Computed values

Compound; Space group; Case; Functional; Remark; Result; experiment
LaPdSbH; P3m1; -; r²SCAN; -; volume per atom 19.5 A^3/atom; -
orthorhombic Cd1 Cs1 Se3 Y1; Cmcm; -; HSE06+D3; -; computed minimum direct band gap 3.19 eV; optical gap 2.54 eV (for light along the 11.1 Å axis, at an unstated temperature, by optical absorption, on a single crystal)
tetragonal Au1 Cs5 O2 S1; P4/mmm; -; GGA-PBEsol; -; Θ_D (elastic) 131.6 K; -
LaAg2Al10; Fmmm; -; r²SCAN; metallic, and in good metals electrons carry most of the heat; "Pugh ratio (K/G) 2.20; longitudinal acoustic velocity 5.57 km/s; shear wave velocity 2.97 km/s; Debye sound velocity v_D 3.31 km/s; Debye temperature 377 K; κ_L,min 0.94 W/m·K"; -
triclinic K4MnRu4(CO3)8·8H2O; P-1; -; r²SCAN+U+rVV10; -; "m*_DOS (electrons) 13 m_e; 300 K effective density of conduction-band states N_C 1.2e+21 per cm³; gap to the next-higher conduction band in the same spin channel 0.07 eV; exchange splitting between the conduction band minima of the two spin channels 1.81 eV; valence-band hole effective mass 40 m_e; hole DOS effective mass 11 m_e"; -
Ca2Cu4Zn3Ga; P-4m2; -; r²SCAN; -; "V_zz(Ca) 0.79 ×10²¹ V/m²; calcium electric field gradient (EFG) asymmetry parameter 0.26; magnitude of the Ca quadrupole coupling constant 0.776 MHz; maximum calcium nuclear quadrupole resonance (NQR) frequency 0.165 MHz; V_zz(Ga) -2.18 ×10²¹ V/m²; gallium electric field gradient (EFG) asymmetry parameter 0.00"; -
orthorhombic Ga2 S1 Te2; Imm2; -; r²SCAN; -; "Kurtz–Perry effective second-harmonic generation coefficient d_KP 50.9 pm/V; maximum SHG coefficient d for parallel pump and harmonic polarizations 74.5 pm/V; Miller δ 0.152 pm/V"; -
tetragonal In1 Ni2 Y2; P4/mbm; -; r²SCAN; -; DOS at the Fermi level 0.63 per eV per atom; -
antifluorite K2OsBr6; -; +2% uniaxial strain along [111]; MN15-L; doubtful: the cells may be in different spin or electronic states, so their differences needn't come from the stated change; computed VBM–CBM gap 0.62 eV; -
BaSrCuO3; C2/m; at 600 K; r²SCAN; -; "κ_L along a 2.9 W/m·K; κ_L,b 3.2 W/m·K; κ_L along c 2.2 W/m·K"; -
cubic Au1 Ca1 Pd1 Sr1; F-43m; -; r²SCAN; -; volume per atom 24.6 A^3/atom; -
amorphous Hf70Al23Ta7 oxide; -; -; r²SCAN+rVV10; a learned potential made the glass; "isochoric specific heat capacity from harmonic phonons at 100 K 0.123 J/g·K; isochoric specific heat capacity from harmonic phonons at 150 K 0.185 J/g·K; isochoric specific heat capacity from harmonic phonons at 200 K 0.237 J/g·K; isochoric specific heat capacity from harmonic phonons at 250 K 0.276 J/g·K; isochoric specific heat capacity from harmonic phonons at 300 K 0.305 J/g·K; isochoric specific heat capacity from harmonic phonons at 400 K 0.344 J/g·K"; -